Simulation summary

Pd(NO3)2·2H2O (space group P21/c) | HSE | calculated E_gap: 3.88 eV
Y₂RhPd (space group Fm-3m, #225) | r²SCAN | calculated E_gap: 0.00 eV
SnGeO3 (space group P-31c) | r²SCAN | calculated E_gap: 2.70 eV
Pb₃Sn₂CdTe₆ (space group C2/m, #12) | HSE | calculated E_gap: 0.43 eV
RbAuSeS₂ (space group C2/c, #15) | r²SCAN+rVV10 | calculated E_gap: 1.72 eV
WMo₂STe₂Se₃ (space group Cm, #8) | DD-r²SCANH | calculated E_gap: 1.32 eV
FeS (space group P6₃/mmc, #194), in the VS lattice | r²SCAN | calculated E_gap: 0.00 eV [experiment: unstrained FeS (hexagonal troilite, P-62c): band gap 0.04 eV]
K₂Zn₆O₇ (space group P4₂/mnm, #136) | r²SCAN | calculated E_gap: 1.40 eV
LiZrRhSn (space group F-43m, #216) | PBEsol+DMFT | calculated E_gap: 1.32 eV
Hg₃MgSSe₃ (space group Pm, #6) | HSE | calculated E_gap: 0.67 eV
GdCuO₃ (space group R-3c, #167) | HSE | calculated E_gap: 2.08 eV
RhPt₃Cu (space group P2₁/m, #11) | HSE | calculated E_gap: 0.00 eV